Calculated properties

[PET-OMAD-S (machine-learned potential)] yttrium zirconium nitride Y₂ZrN₃ (P3̄m1, no. 164): average volume per atom = 13 Å3/atom
[r2SCAN meta-GGA] ScV₂Pd₉ intermetallic (P4/mmm, no. 123): electric field gradient V_zz at Sc = 0.31 ×10²¹ V/m², scandium electric field gradient (EFG) asymmetry parameter = 0.00, size of the Sc NMR quadrupolar coupling C_Q = 1.67 MHz, frequency of the uppermost Sc NQR line = 0.359 MHz, electric field gradient V_zz at V = -1.86 ×10²¹ V/m², vanadium electric field gradient (EFG) asymmetry parameter = 0.00
[r2SCAN+U] Mn₃Si₃O₁₀ (C2/c, no. 15): mean net atomic charge of Mn from Bader analysis = 1.78 e, mean net atomic charge of Si from Bader analysis = 3.32 e, mean net atomic charge of O from Bader analysis = -1.53 e
[r2SCAN meta-GGA] TaAsO₄ (Pc, no. 7): r2SCAN gap without SOC = 3.07 eV
[G0W0+BSE] RbMgAsCl6 (P312): exciton binding energy (lowest direct state) = 1.199 eV, lowest optically allowed excitonic transition energy = 4.574 eV, 589 nm refractive index with excitonic contributions included = 1.879
[r2SCAN+rVV10] a-Si–B–P–O (16.1 at.% Si, 11.6 at.% B, 6.5 at.% P and 65.8 at.% O) (remark: a learned potential made the glass): density d = 2.16 g/cm^3
[r2SCAN meta-GGA] LaY₂Pd₄Ga₂ intermetallic (C2/m, no. 12): intensity reflection coefficient at 450 nm = 39 %, intensity reflection coefficient at 550 nm = 51 %, intensity reflection coefficient at 633 nm = 59 %, intensity reflection coefficient at 650 nm = 60 %
[DFT-LDA] InSn (P4/mmm): computed E_g = 0.0 eV [experimental value: InSn (phase not stated): band gap = 0 eV (a metal, no gap)]
[r2SCAN meta-GGA] CaSeO₄ (Pbcn, no. 60): ρ_calc = 4.05 g/cm^3, energy relative to the most stable decomposition products = 180 meV/atom, cohesion energy = 4.28 eV atom⁻¹ [experimental value: CaSeO4 (tetragonal, I41/a): density = 3.93 g/cm³]
[r2SCAN meta-GGA] TaFe4Ga (F-43m): μ_0M = 1.17 T, spin polarisation at the Fermi level = 22 %
[r2SCAN meta-GGA] hafnium zinc carbide Hf₃Zn₃C (Fd3̄m, no. 227): plasma energy = 1.92 eV, root mean square (RMS) electron velocity on the Fermi surface = 1.93 ×10⁵ m/s, product of resistivity and mean free path = 28.9 ×10⁻¹⁶ Ω m²
[r2SCAN+SOC] stannite Cu₂CdSiTe₄ (I4̄2m, no. 121), n-type carriers (remark: The undoped crystal's own electrons and holes change the coefficient by 10 μV/K or more up to 10¹⁹ per cm³ at 900 K, and the second set's often at heavier doping and lower temperature too. Those values hang on the gap, and on giving electrons and holes the same relaxation time. r2SCAN usually makes a gap too narrow. HSE06 gives these bands a gap of 1.10 eV): thermopower at 900 K for a doping level of 1e+18 cm⁻³ = -265 μV K⁻¹, thermopower at 900 K for a doping level of 1e+19 cm⁻³ = -337 μV K⁻¹, thermopower at 900 K for a doping level of 1e+20 cm⁻³ = -169 μV K⁻¹, thermopower at 900 K for a doping level of 1e+21 cm⁻³ = -61 μV K⁻¹
[HSE06 hybrid DFT] KLaFeAmO₆ (F4̄3m, no. 216): computed E_g = 2.4 eV
[r2SCAN+rVV10] La2YMgSiN5 (P-1): ΔE_f = -1.5 eV atom⁻¹
[r2SCAN+U] Cs4UBr7 (C2/m): avg. Bader vol. (Cs) = 40.7 Å³, avg. Bader vol. (U) = 22.6 Å³, avg. Bader vol. (Br) = 44.5 Å³
[DFT (PBEsol)] LaIr₂Al₂ intermetallic (I4/mmm, no. 139): average volume per atom = 19 Å3/atom
[r2SCAN+rVV10 with HSE06 band edges] P213 FeSi(100) on I4/mmm BaO2(001): valence band step from BaO₂ to FeSi = 0.132 eV, conduction band step from BaO₂ to FeSi = -2.27 eV
[r2SCAN meta-GGA] Mg5Zn3 (C2/m): average volume per atom = 19 Å3/atom
[r2SCAN+U] barium cobalt osmium oxide BaCoOsO₆ (P312, no. 149), at 300 K: intragrain lattice thermal conductivity along a for a grain size of 100 nm = 5.0 W m⁻¹ K⁻¹, κ_L along b in a single 100 nm grain = 5.0 W m⁻¹ K⁻¹, single-grain lattice thermal conductivity κ_l (c axis, 100 nm grain) = 2.3 W m⁻¹ K⁻¹
[r2SCAN+SOC] TlSe-type InGaTe2 (I4/mcm) (remark: The undoped crystal's own electrons and holes change the coefficient by 10 μV/K or more up to 10²⁰ per cm³ at 300 K, up to 10²⁰ at 600 K and up to 10²⁰ at 900 K, and the second set's often at heavier doping and lower temperature too. Those values, of which some even have their sign reversed, hang on the overlap, and on giving electrons and holes the same relaxation time. r2SCAN can close a real gap. HSE06 gives these bands a gap of 0.05 eV): ratio of a-axis electrical conductivity to relaxation time at 300 K without doping = 5.5 ×10¹⁸ per Ω m s, ratio of a-axis electrical conductivity to relaxation time at 600 K without doping = 11 ×10¹⁸ per Ω m s, ratio of a-axis electrical conductivity to relaxation time at 900 K without doping = 16 ×10¹⁸ per Ω m s, intrinsic electrical conductivity in the c direction divided by the relaxation time at 300 K = 2.5 ×10¹⁸ per Ω m s, intrinsic electrical conductivity in the c direction divided by the relaxation time at 600 K = 5.0 ×10¹⁸ per Ω m s, intrinsic electrical conductivity in the c direction divided by the relaxation time at 900 K = 8.5 ×10¹⁸ per Ω m s
[r2SCAN meta-GGA] SrBiNbO6 (P-31c): energy above hull (E_hull) = 87 meV/atom, cohesion energy = 5.31 eV atom⁻¹, ρ_calc = 5.86 g/cm^3, DFT+SOC formation energy = -2.192 eV atom⁻¹
[N12] TiNbMoZn intermetallic (P4mm, no. 99): average volume per atom = 16 Å3/atom
[r2SCAN meta-GGA] cesium silver telluride Cs₃AgTe (P6₃/m, no. 176), -1% uniaxial strain along [0001]: average volume per atom = 49 Å3/atom
[r2SCAN meta-GGA] YAg2Zn2 (I4/mmm): size of the Zn NMR quadrupolar coupling C_Q = 4.74 MHz, frequency of the uppermost Zn NQR line = 1.42 MHz
[r2SCAN meta-GGA] Sr₃Ir₇Ga₂ intermetallic (R3̄m, no. 166): intensity reflection coefficient at 450 nm = 61 %, intensity reflection coefficient at 550 nm = 62 %, intensity reflection coefficient at 633 nm = 69 %, intensity reflection coefficient at 650 nm = 70 %
[r2SCAN0] gallium phosphide GaP: optical dielectric constant = 8.41 [experimental value: electronic permittivity = 9 (zincblende, 298 K)]
[r2SCAN meta-GGA] ZrPd6Zn (P4/mmm): wavelength of the dip in reflectivity = 460 nm, reflectance at the dip = 56 %
[r2SCAN meta-GGA] stannite Cu₂CdSnSe₄: lattice parameter a = 5.854 Å, cell parameter along the c axis = 11.47 Å [experimental value: a = 5.831, c = 11.394 Å (stannite, 300 K)]
[PBEsol, with HSE06's band energies] calcium scandium selenide CaSc₂Se₄ (Fd3̄m, no. 227): percentage of hole resistivity due to acoustic phonon scattering (rounded to the nearest 5%) = 5 %, hole transport relaxation time τ_h = 8 fs, hole mobility along the highest-mobility axis (full matrix elements) = 8 cm2/V·s, magnitude of the Seebeck coefficient at a hole concentration of 10¹⁸ cm⁻³ in that model = 580 μV K⁻¹, m*_DOS,h (HSE06 bands) = 2.73 m_e, μ_W for holes = 38 cm2/V·s
[r2SCAN, quasi-harmonic to first order] Mg₆ZnBe₅Si₆O₂₄ (P1, no. 1): r2SCAN-calculated average linear thermal expansivity at T = 300 K = 2.1 10⁻⁶/K, linear thermal expansivity α averaged from 300 K to 1000 K using the r2SCAN meta-GGA = 4.2 10⁻⁶/K, r2SCAN Grüneisen parameter γ at 300 K = 0.37, isochoric temperature derivative of pressure at 300 K from r2SCAN = 0.89 MPa/K
[PET-OMat-S+D3(BJ) (machine-learned potential)] zirconium platinum silicide ZrPtSi (Pnma, no. 62), +1% uniaxial strain along [001]: average volume per atom = 16 Å3/atom [experimental value: unstrained ZrPtSi (Pnma): volume = 16.17 Å³/atom (295 K, diffraction)]
[r2SCAN+rVV10 with HSE06 band edges] TaS₃(101̄)/PrNbO₄(221̄) contact (remark: this method failed a lab check: a barrier's change between two metals on one substrate; 4f levels left out): electron barrier height = 2.35 eV, hole barrier height = 2.89 eV